First-principles data

- ScIn2AlO6 (No. 12), Mn substitutional on Sc (MnSc), substituted fraction x = 1/4: r2SCAN+rVV10 total magnetic moment per cell 4 μ_B, largest local magnetic moment (spin contribution) 3.459 μ_B
- YTaPd6 (No. 123): r2SCAN electric field gradient (EFG) Vzz at yttrium nuclei 0.61 ×10²¹ V/m², yttrium electric field gradient (EFG) asymmetry parameter 0.00, electric field gradient (EFG) Vzz at tantalum nuclei -2.00 ×10²¹ V/m², tantalum electric field gradient (EFG) asymmetry parameter 0.00, Ta NQCC (absolute value) 153 MHz, highest nuclear quadrupole resonance frequency of tantalum 32.8 MHz
- La4C9 (No. 161): HSE06 computed E_gap 1.0 eV
- (10-10)-oriented wurtzite cadmium telluride surface (No. 186), 4.0-Å-thick slab: LDA E_vac − E_CBM 3.8 eV; vs experiment: CdTe (F-43m): surface electron affinity 4.28 eV
- Zr3O3N2 (No. 8), missing N atom (VN), Wyckoff position 2a (0.56, 0, 0.36): r2SCAN with HSE06 band edges (remark: further charges may be stable) no-phonon line energy for electron trapping by the defect in charge state +3 2.18 eV, reorganisation energy λ for electron capture by a centre of charge +3 0.74 eV, mean phonon energy of the q → q − 1 electron-capture transition with q = +3 58 meV, lower limit of the Huang-Rhys parameter for electron capture at q = +3 12.9, classical barrier for nonradiative electron capture in the +3 charge state 0.70 eV, emission peak energy for radiative electron capture in charge state +3 1.44 eV
- TbAuSn (No. 186): r2SCAN+SOC (remark: The undoped crystal's own electrons and holes change the coefficient by 10 μV/K or more up to 10²⁰ per cm³ at 300 K, up to 10²⁰ at 600 K and up to 10²⁰ at 900 K, and the second set's often at heavier doping and lower temperature too. Those values, of which some even have their sign reversed, hang on the overlap, and on giving electrons and holes the same relaxation time. r2SCAN can close a real gap. In the DFT code and without spin-orbit coupling, HSE06 gives these bands no gap) intrinsic a-axis conductivity per unit relaxation time (σa/τ) at T = 300 K 62 ×10¹⁸ per Ω m s, intrinsic a-axis conductivity per unit relaxation time (σa/τ) at T = 600 K 64 ×10¹⁸ per Ω m s, intrinsic a-axis conductivity per unit relaxation time (σa/τ) at T = 900 K 68 ×10¹⁸ per Ω m s, σc/τ (undoped, 300 K) 21 ×10¹⁸ per Ω m s, σc/τ (undoped, 600 K) 23 ×10¹⁸ per Ω m s, σc/τ (undoped, 900 K) 26 ×10¹⁸ per Ω m s
- ordered GeMgS1.5Te0.5 (No. 8): WC volume per atom 21 A^3/atom
- BeGeAs2 (P41212), (100) surface: r2SCAN surface energy 0.6 J/m^2
- Nb(PF6)F4 (No. 2): r2SCAN+rVV10 B0 15 GPa
- ordered Mg0.5Cd0.5BeTe2 (No. 156): HSE06 E_f -0.6 eV/atom
- wurtz-stannite Cu2HgSiSe4, holes: HSE06+SOC maximum PF/τ at 300 K with a Seebeck coefficient of at least 100 μV/K in magnitude 7.0 ×10¹⁰ W/(m K² s)
- KAgC2 (P4/mmm): PBEsol wavenumber of the lowest-lying optical phonon at the Brillouin zone centre (negative if imaginary) 61.38 cm-1, orientationally averaged electronic relative permittivity εr,∞ 3.519, isotropically averaged refractive index n(λ → ∞) 1.876, refractive index difference ne − no 0.527